First-principles data

With DFT (r2SCAN), we obtain for Pd8Pt2Sn in #12 a spectral reflectance R(λ) at 450 nm of 63 %, a spectral reflectance R(λ) at 550 nm of 67 %, a spectral reflectance R(λ) at 633 nm of 71 % and a spectral reflectance R(λ) at 650 nm of 71 %. With SOGGA, we obtain for Mg2TiVIr2Zn2 in #115 a density of states N(E) averaged over approximately EF ± 0.2 eV of 0.711 states/eV per atom. Calculations on La3CoSn in Pm-3m (+0.8% biaxial strain in the (111) plane) with DFT (LDA) yield a calculated E_gap of 0.00 eV. With r²SCAN+rVV10, we obtain for amorphous Ti0.65Bi0.2Pb0.15O1.75 (remark: a learned potential made the glass) an ε∞ of 5.39 and a static relative permittivity of 31.3. Calculations on Li on Sr's site in Sr3AlAs3 in Cmce (site 8f at 0 0.17 0.15) with r²SCAN+rVV10 with HSE06 band edges (remark: further charges may be stable) yield a (0/-) defect level above the top of the valence band of 0.29 eV and a (0/-) defect level below the bottom of the conduction band of 1.29 eV. With r²SCAN+rVV10, we obtain for Rb3Sb2I6Br3 in #164 a Sb–I nearest-neighbor distance of 2.86 Å, a Sb–Br nearest-neighbor distance of 2.95 Å, a Rb–Br nearest-neighbor distance of 3.82 Å and a Rb–I nearest-neighbor distance of 4.05 Å. Calculations on Na4Ga2S5 in P21/c with DFT (r2SCAN) yield a gallium 4s occupation number per atom of 0.9, a band center ε_4s − E_VBM of occupied Ga states of -7.32 eV, a gallium 4p occupation number per atom of 1.7, a sulfur 3p occupation number per atom of 4.9 and a band center ε_3p − E_VBM of occupied S states of -1.65 eV. With r²SCAN+rVV10, we obtain for Im-3m Na(110) on Pbca HfO2(011) (remark: this method failed a lab check: work of separation) a work of separation (WoS) of 1.00 J/m2. Calculations on Mg on Tb's site in TbPO4 in I41/amd with r²SCAN with HSE06 band edges (remark: further charges may be stable) yield a zero-phonon line for electron capture in charge state 0 of 6.52 eV, a lattice reorganization energy λ (e⁻ capture, initial q = 0) of 1.19 eV, a mean phonon energy ħω for electron capture at q = 0 of 76 meV, a lower-bound estimate of the Huang–Rhys parameter S for electron trapping in charge state 0 of 15.8, a classical electron capture barrier for charge state 0 of 5.96 eV and an emission peak energy for radiative electron capture in charge state 0 of 5.33 eV. Calculations on Cs2LaBiS4 in #10 (constrained to the Cs2LaBiSe4 lattice) with TPSSh yield a calculated smallest valence-to-conduction band gap at the same k-point of 2.675 eV. With DFT (r2SCAN), we obtain for ScAg2 in #139 a CIELAB lightness of 79, a CIELAB red-green coordinate a* of -12, a colour coordinate b* of 14 and a C* of 19. With DFT (r2SCAN), we obtain for FeSi2 in Cmce an average volume per atom of 12.2 A^3/atom. As measured, it has a volume of 12.54 Å³/atom (diffraction). Calculations on MgZrCu in #107 with DFT (r2SCAN) yield a Zr 4d partial density of states at the Fermi level per eV per Zr atom of 1.37 and a Cu 3d partial density of states at the Fermi level per eV per Cu atom of 0.14. With HSE06 + spin-orbit coupling, we obtain for n-type conduction in Li2Ga2GeS6 in #43 a Seebeck coefficient at 900 K and a carrier concentration of 1e+18 cm⁻³ of -721 μV K⁻¹, a Seebeck coefficient at 900 K and a carrier concentration of 1e+19 cm⁻³ of -523 μV K⁻¹, a Seebeck coefficient at 900 K and a carrier concentration of 1e+20 cm⁻³ of -325 μV K⁻¹ and a Seebeck coefficient at 900 K and a carrier concentration of 1e+21 cm⁻³ of -128 μV K⁻¹. Calculations on AlHCl4 in C2/c with hybrid DFT (HSE06) yield a calculated minimum vertical gap between the valence and conduction bands of 6.76 eV and a calculated band gap with SOC of 6.75 eV. Calculations on RbAg2OsBr8 in #2 with r²SCAN+rVV10 yield a calculated band gap with SOC of 0.00 eV.